Calculations on SnGeO4 (Cmmm) (-1.5% biaxial strain in the (001) plane) with HSE06 yield a theoretical band gap Eg of 3.12 eV.
With r2SCAN, we obtain for Sr2BeP2 (Cmc21) a theoretical band gap Eg of 0.00 eV.
With HSE06, we obtain for ordered In0.6Ga0.4Te (001) (I4/mmm) (15.0 Å film) a theoretical band gap Eg of 0.00 eV.
Calculations on Eu2TiSbO7 (Ima2) with r2SCAN yield a theoretical band gap Eg of 0.00 eV.
Calculations on Ba2Ca3Ge (R-3m) with r2SCAN yield a theoretical band gap Eg of 0.00 eV.
Calculations on NaAg4Cl5 (I4/mmm) (+1.5% uniaxial strain along [001]) with PBEsol yield a theoretical band gap Eg of 0.88 eV.
Calculations on CsGaVF6 (P312) with HSE06 yield a theoretical band gap Eg of 3.10 eV.
Calculations on KCuUSe3 (Cmcm) with HSE06 yield a theoretical band gap Eg of 2.07 eV.
With GW (G0W0 from PBEsol), we obtain for LaNbSe4 (I41/a) a theoretical band gap Eg of 1.66 eV.
Calculations on rock-salt MgS (Fm-3m) with HSE06 yield a theoretical band gap Eg of 3.81 eV.
Calculations on Nb3B2S (P63/mmc) with r2SCAN yield a theoretical band gap Eg of 0.00 eV.
Experiment gives GaAl2N3 (alloy, P63mc) a band gap of 4.87 eV (film, optical transmittance and reflectance). With r2SCAN, we obtain for GaAl2N3 (P3m1) (at 3 GPa) a theoretical band gap Eg of 3.61 eV.
Calculations on a randomly mixed alloy of Cu0.5Ag1.5CdGeS4 (Pmn21) with HSE06 yield a theoretical band gap Eg of 1.65 eV.
Calculations on MgCu4P2 (P42/mnm) with HSE06 yield a theoretical band gap Eg of 0.00 eV.
Measurements on Cu2MgSiS4 (Pmn21) find a band gap of 3.2 eV (orthorhombic). With HSE06, we obtain for Cu2MgSiS4 (Pmn21) (on the r2SCAN structure) a theoretical band gap Eg of 3.07 eV.
Calculations on ZnMn2SiS5 (C2221) with r2SCAN+rVV10 yield a theoretical band gap Eg of 2.55 eV.
With r2SCANh, we obtain for Pb2Ti3O8 (C2/m) a theoretical band gap Eg of 2.82 eV.
Measurements on SrGa2S4 (Fddd) find a band gap of 3.93 eV (orthorhombic layered, powder, UV-vis-NIR diffuse reflectance). Calculations on SrGa2S4 (Fddd) with PBE0 yield a theoretical band gap Eg of 4.71 eV.
With HSE06 with spin-orbit coupling, we obtain for Ag2CdGeSe4 (P-42m) a theoretical band gap Eg of 0.67 eV.
With r2SCAN, we obtain for Ca3BC17 (Amm2) a theoretical band gap Eg of 0.00 eV.
With HSE06, we obtain for MnF3·3H2O (P21/c) a theoretical band gap Eg of 3.42 eV.
Calculations on Rb2Pd3Se4 (Fmmm) with HSE06 yield a theoretical band gap Eg of 1.55 eV.
Calculations on Sr2PdGa3 (Fmmm) with PBEsol yield a theoretical band gap Eg of 0.00 eV.
Calculations on ordered FeAs1.5P0.5 (Pm) with r2SCAN yield a theoretical band gap Eg of 0.46 eV.